{"formula": "Ru4Mn2N", "sg": "No. 164", "xc": "r2SCAN meta-GGA", "net magnetization [μ_B/atom]": 0.00}
{"formula": "AlLaO", "sg": "No. 129", "xc": "r2SCAN meta-GGA", "net magnetization [μ_B/atom]": 0.00}
{"formula": "Mo3Ba4O10", "sg": "No. 12", "xc": "r2SCAN+U", "net magnetization [μ_B/atom]": 0.00}
{"formula": "CrMn3Te8", "sg": "No. 166", "xc": "r2SCAN+rVV10", "net magnetization [μ_B/atom]": 0.97}
{"formula": "ordered AlSb0.8P0.2", "sg": "No. 115", "xc": "r2SCAN+rVV10", "net magnetization [μ_B/atom]": 0.00}
{"formula": "full-Heusler FeCo2Si", "xc": "r2SCAN meta-GGA", "net magnetization [μ_B/atom]": 1.50, "measured": "saturation moment per atom = 1.492 μB (L2_1 Heusler, 5 K, SQUID magnetometry)"}
{"formula": "AlK6O3", "sg": "No. 2", "xc": "r2SCAN meta-GGA", "net magnetization [μ_B/atom]": 0.00}
{"formula": "Ni2Tl2NaF7", "sg": "No. 139", "xc": "r2SCAN+U", "net magnetization [μ_B/atom]": 0.00}
{"formula": "Al2MgS4", "sg": "No. 166", "xc": "HSE06+D3", "net magnetization [μ_B/atom]": 0.00}
{"formula": "Sr3Ca2Sb3", "sg": "P63/mcm", "xc": "r2SCAN+rVV10", "net magnetization [μ_B/atom]": 0.12}
{"formula": "Zn3ZrSc5", "sg": "No. 193", "xc": "r2SCAN meta-GGA", "net magnetization [μ_B/atom]": 0.00}
{"formula": "Pb3NiO4", "sg": "R-3c", "xc": "DFT (PBEsol)", "net magnetization [μ_B/atom]": 0.25}
{"formula": "InHf3N", "sg": "No. 63", "xc": "r2SCAN meta-GGA", "net magnetization [μ_B/atom]": 0.00}
{"formula": "AlFe14Mn", "sg": "No. 65", "xc": "r2SCAN meta-GGA", "net magnetization [μ_B/atom]": 2.46}
{"formula": "TaVO4", "sg": "I41md", "xc": "r2SCAN+U", "net magnetization [μ_B/atom]": 0.00}
{"formula": "FeTiO3", "sg": "No. 221", "xc": "v2-sregTM", "remark": "doubtful", "net magnetization [μ_B/atom]": 0.06}
{"formula": "Bi2Se2S", "sg": "Pnma", "xc": "r2SCAN+rVV10", "net magnetization [μ_B/atom]": 0.00}
{"formula": "TaCu3O4", "sg": "No. 15", "xc": "r2SCAN meta-GGA", "net magnetization [μ_B/atom]": 0.00}
{"formula": "Sn3La5Sr", "sg": "No. 193", "xc": "r2SCAN meta-GGA", "net magnetization [μ_B/atom]": 0.39}
{"formula": "Ga2CuO4", "sg": "No. 74", "xc": "r2SCAN+U", "remark": "the magnetic order is undecided", "net magnetization [μ_B/atom]": 0.05}
{"formula": "NiTeO3", "sg": "Pnma", "xc": "r2SCAN+U", "net magnetization [μ_B/atom]": 0.00}